| compound | symmetry | theory | result | experimental value |
|---|---|---|---|---|
| Mg3Sb2 | P-3m1 | PBEsol on HSE06 bands + spin-orbit coupling | 300 K electron mobility averaged over x, y and z 365.9 cm2/V·s; μ$_{e}$ in the basal plane at 300 K 356.4 cm2/V·s; electron mobility μ$_{e}$ in the c direction at 300 K 384.8 cm2/V·s; directionally averaged hole mobility at 300 K 243.6 cm2/V·s; hole mobility perpendicular to the c axis at 300 K 114.2 cm2/V·s; μ$_{h}$ (∥ c, 300 K) 502.4 cm2/V·s | electron mobility = 20 cm²/(V s) (298 K), hole mobility = 82 cm²/(V s) (298 K), hole mobility = 11.25 cm²/(V s) (single crystal, 2.2e+17 carriers per cm³, in the basal plane, 295 K, Hall mobility, dc Hall effect and four-probe resistivity) |
| ordered Ge$_{0.5}$Si$_{0.5}$C | P$\bar{6}$m2, #187 | PBEsol on HSE06 bands + spin-orbit coupling | 300 K electron mobility averaged over x, y and z 176.1 cm2/V·s; μ$_{e}$ in the basal plane at 300 K 238.4 cm2/V·s; electron mobility μ$_{e}$ in the c direction at 300 K 51.34 cm2/V·s; directionally averaged hole mobility at 300 K 65.72 cm2/V·s; hole mobility perpendicular to the c axis at 300 K 91.67 cm2/V·s; μ$_{h}$ (∥ c, 300 K) 13.84 cm2/V·s | - |
| SrIn2P2 | R-3m | PBEsol on HSE06 bands + spin-orbit coupling | 300 K electron mobility averaged over x, y and z 1646 cm2/V·s; μ$_{e}$ in the basal plane at 300 K 1568 cm2/V·s; electron mobility μ$_{e}$ in the c direction at 300 K 1802 cm2/V·s; directionally averaged hole mobility at 300 K 472.6 cm2/V·s; μ$_{h}$ (∥ c, 300 K) 984.3 cm2/V·s | - |
| ordered Ga$_{0.5}$Al$_{0.5}$P | P3m1, #156 | PBEsol on HSE06 bands + spin-orbit coupling | 300 K electron mobility averaged over x, y and z 420.8 cm2/V·s; μ$_{e}$ in the basal plane at 300 K 410.0 cm2/V·s; electron mobility μ$_{e}$ in the c direction at 300 K 442.4 cm2/V·s; μ$_{n}$ (∥ stress, 300 K) 410.0 cm2/V·s; electron mobility μ$_{e}$ at 300 K averaged over directions normal to the stress axis 426.2 cm2/V·s; directionally averaged hole mobility at 300 K 169.7 cm2/V·s | - |